Calculated properties

Formula, Space group, System, Functional, Remark, Result, lab value
Cu₂ZnGeS₂Se₂, #121, chemically disordered alloy, HSE06, -, theoretical band gap 1.20 eV, "Cu2ZnGeS2Se2 (alloy, I-4): band gap 1.69 eV (film, external quantum efficiency edge)"
Cs₂CuH₄, #139, -, HSE06, -, maximum site-projected spin moment 0.315 μB, -
GdSi, Pnma, -, LAK, -, volume per atom 22.8 Å³/atom, volume 22.12 Å³/atom (diffraction)
Ca3MgO, Pm-3m, -, LDA, -, density of states within about 0.2 eV of the Fermi energy 0.630 states/eV per atom, -
Ba₂O₃Ru, #71, -, r2SCAN, -, modulus of the ruthenium nuclear quadrupole coupling e²Qq/h 130 MHz; highest Ru NQR frequency 38.4 MHz, -
Ba₂CaO₆Rh, #225, -, r2SCAN shifted to the HSE06 gap, -, α_dir(589 nm) 37 per μm; ideal solar conversion efficiency of a 0.5 micron thick PV cell without phonon-assisted absorption 20.4 %, -
SnSi3Ge6, Cm, -, HSE06, -, m_h* (harmonic average over directions) 0.132 m0; ΔH_mix relative to SnGe₉ (Imm2) and SnSi₉ (Imm2) 14.31 meV per atom, -
K₂Mg₂O₆Po, #12, -, r2SCAN with spin–orbit coupling, -, spin splitting ΔE_VB 0.00 meV; linear spin-splitting coefficient for holes 0.00 eV Å; energy separation of the spin-split conduction bands 0.00 meV; coefficient α of the linear-in-k spin splitting in the conduction band 0.00 eV Å, -
ordered BaTe₀.₅Se₀.₅, #166, at 600 K, r2SCAN+rVV10, -, cubic anharmonic force as a percentage of the harmonic force at classical thermal displacements 28; 100 × τ_4ph⁻¹/τ_total⁻¹ for heat-carrying modes 23; percentage contribution of tunneling to thermal conductivity 4, -
Ti4Fe3Pt, P4/mmm, -, r2SCAN, -, bare intraband plasma frequency ħω_p 4.50 eV; lowest plasmon excitation energy 13.99 eV; solar-weighted absorptance of an optically thick sample 43 %; light transmittance τ_v of a 10 nm layer 25 %; hyperbolic window width 0.00 eV; mean imaginary part of the interband dielectric function from 800 to 2500 nm 33, -
B₂GaRu₅Sc₂, #127, -, r2SCAN, -, nearest-neighbour Ru–B distance 2.18 Å; nearest-neighbour Ru–Ga distance 2.59 Å; nearest-neighbour Sc–B distance 2.63 Å, -
Pt₂S₄Se₄TiZr, #12, -, rVV10, doubtful: the gap is so narrow that the bands may be crossed or inverted, theoretical band gap 0.12 eV, -
Ge₂SbSc₄, #122, -, r2SCAN, -, magnetization M 0.14 μ_B/atom, -
Ba₂BiLaO₆, #14, -, r2SCAN, -, elastic stiffness constant C44 41.3 GPa; elastic stiffness constant C55 42.4 GPa; elastic stiffness constant C66 59.8 GPa; elastic stiffness constant C15 -4.1 GPa; elastic stiffness constant C25 5.0 GPa; elastic stiffness constant C35 -1.5 GPa, -
In₃MnY₈, #186, -, r2SCAN, -, modulus of the indium nuclear quadrupole coupling e²Qq/h 73.6 MHz; highest In NQR frequency 12.2 MHz, -
TaV2Ru3, P4/mmm, -, r2SCAN, -, modulus of the vanadium nuclear quadrupole coupling e²Qq/h 1.97 MHz; highest V NQR frequency 0.422 MHz, -
Br₆Fr₃V, #167, -, r2SCAN+U+rVV10, -, mean Bader effective charge Q_B of Fr 0.86 e; mean Bader effective charge Q_B of V 1.66 e; mean Bader effective charge Q_B of Br -0.71 e, -
W3Sc on amorphous ZrO2, -, -, r2SCAN, a learned potential made the glass, metal work function after separation from the dielectric 3.398 eV; work of separation with slabs frozen at the interface geometry 4.076 J/m^2, -
caesium silver antimony chloride double perovskite, #225, -, r2SCAN+rVV10, -, averaged Cs self-IFC 18 N/m; averaged Ag self-IFC 52 N/m; averaged Sb self-IFC 133 N/m; averaged Cl self-IFC 42 N/m, -
BeCd₅Te₆, #156, -2.4% biaxial strain in the (11-20) plane, PET-MAD-S 1.6 (machine-learned potential), -, volume per atom 32.4 Å³/atom, -
"TiSi contact on Si(100), with interfacial W", -, -, r2SCAN, -, interfacial energy γ 1.42 J/m^2, -
ZnMn(CO3)2, R-3, -, r2SCAN+U shifted to the HSE06 gap, -, RI (long-wavelength limit) 1.76; ε_inf 3.08; index of refraction n for 589 nm light 1.78; long-wavelength refractive-index anisotropy 0.205; refractive-index anisotropy at 589 nm 0.216; constringence 53, -
α-bismuth iron oxide, -, +5.4% shear strain between [1-100] and [11-20], r2SCAN0, -, theoretical band gap 4.74 eV, -
ScHfZr4, Immm, -, r2SCAN, -, zz component of the Sc electric-field-gradient tensor in its principal axis system -1.01 ×10²¹ V/m²; η_Q(Sc) 0.13; modulus of the scandium nuclear quadrupole coupling e²Qq/h 5.36 MHz; highest Sc NQR frequency 1.15 MHz; zz component of the Hf electric-field-gradient tensor in its principal axis system -0.82 ×10²¹ V/m²; η_Q(Hf) 0.72, -
Cs2KCrF6, Fm-3m, -, r2SCAN+U, -, averaged Cs self-IFC 35 N/m; averaged K self-IFC 61 N/m; averaged Cr self-IFC 454 N/m; averaged F self-IFC 100 N/m, -
Ba2ScBiPb2O9, Cmmm, on the lattice of Ba2ScBiTi2O9, HSE06, -, theoretical E_g (direct) 3.357 eV, -
CoY₄Zn₃, #123, -, r2SCAN, -, bulk modulus B_0 67 GPa, -
O₂TeYb₂, #164, -, r2SCAN, -, magnetization M 0.29 μ_B/atom, -
AlAu₅, #12, -, r2SCAN, -, bare intraband plasma frequency ħω_p 7.40 eV; lowest principal unscreened plasma frequency 6.81 eV; LSPR quality factor −ε′/ε″ (λ = 633 nm) 1.6; solar-weighted absorptance of an optically thick sample 24 %; light transmittance τ_v of a 10 nm layer 38 %; hyperbolic window width 0.00 eV, -
B1 MgO(100)/hexagonal Li₃As(101̄1) stack, -, -, r2SCAN+rVV10 with HSE06 band edges, -, hole barrier from MgO into Li₃As -3.32 eV; electron barrier from Li₃As into MgO 2.29 eV, -
BaCaMgP₂, #36, -, r2SCAN with spin–orbit coupling, "The undoped crystal's own electrons and holes change the coefficient by 10 μV/K or more up to 10¹⁸ per cm³ at 900 K, and the second set's often at heavier doping and lower temperature too. Those values hang on the gap, and on giving electrons and holes the same relaxation time. r2SCAN usually makes a gap too narrow. HSE06 gives these bands a gap of 1.38 eV", intrinsic S_aa(600 K) -794 μV/K; intrinsic S_aa(900 K) -565 μV/K; undoped b-axis Seebeck coefficient at 600 K -347 μV/K; undoped b-axis Seebeck coefficient at 900 K -271 μV/K; Seebeck coefficient S_c of the undoped material at 600 K 513 μV/K; Seebeck coefficient S_c of the undoped material at 900 K 328 μV/K, -
GeMnPt₂, #63, -, r2SCAN, -, Ge 4p electron count per atom (filled states) 2.9; centroid of the occupied Ge 4p PDOS (E_F = 0) -4.95 eV, -